Na3GdMn3O3(AsO4)3 (P63/m) by r²SCAN+U => magnetization 0.69 T
CoGeO3 (R-3) by r²SCAN+U => highest spin moment in any atom-centred sphere 2.58 μB [observed: CoGeO3 (C2/c): ordered moment 4.39 μB (single crystal, for Co, 3 K, single-crystal neutron diffraction)]
Cs3PbCe3Te8 (R-3m) by r²SCAN+rVV10 => enthalpy of formation -1.34 eV atom⁻¹
Ba2Pt2Pd2P3 (I-4m2) by PET-MAD-S 1.6 (machine-learned potential) => enthalpy of formation -0.97 eV atom⁻¹